First-principles data

Calculations on monoclinic NaIBr in C2/m with r2SCAN+rVV10 yield an electron occupation of the 5p subshell per iodine atom of 5.1, a mean energy of the filled iodine 5p states measured from the valence band edge of -2.06 eV, an electron occupation of the 4p subshell per bromine atom of 5.7 and a mean energy of the filled bromine 4p states measured from the valence band edge of -2.31 eV. Calculations on tetragonal MgZr3Cu4 in I4/mmm with r2SCAN meta-GGA yield a site-resolved magnetic moment (Cu) of 0.05 μ_B. Calculations on a (001) slab of orthorhombic DyMnOs in Cmcm with r2SCAN meta-GGA yield a specific surface energy of 1.8 J/m^2. Calculations on tetragonal Ba2Au4InAl3 in P-4m2 with r2SCAN meta-GGA yield an electric field gradient (EFG) Vzz at barium nuclei of 3.43 ×10²¹ V/m², a Ba quadrupolar asymmetry parameter ηQ of 0.17, a Ba quadrupolar coupling magnitude of 19.6 MHz, a highest pure quadrupole resonance frequency of barium of 9.83 MHz, an electric field gradient (EFG) Vzz at indium nuclei of -1.54 ×10²¹ V/m² and an In quadrupolar asymmetry parameter ηQ of 0.00. Calculations on an AgCl(100)/ilmenite-type CaSnO3(0001) junction with r2SCAN+rVV10 yield a work of separation of 0.815 J/m^2, a minimum interfacial distance of 2.33 Å and an interface dipole barrier of 2.76 eV. With r2SCAN meta-GGA, we obtain for orthorhombic Zr3N2 in Immm (remark: without LO-TO splitting) a highest phonon wavenumber at q = 0 (without LO–TO splitting) of 518 cm-1. Calculations on cubic Ca4Co in Pm-3m with WC yield a DOS near EF (about ±0.4 eV) of 1.040 states/eV per atom. Calculations on double perovskite Ba2YNbO6 with r2SCAN meta-GGA (remark: has imaginary modes; without LO-TO splitting) yield a highest phonon wavenumber at q = 0 (without LO–TO splitting) of 808 cm-1. As measured, it has a highest zone-centre phonon of 806 cm⁻¹ (powder, Raman).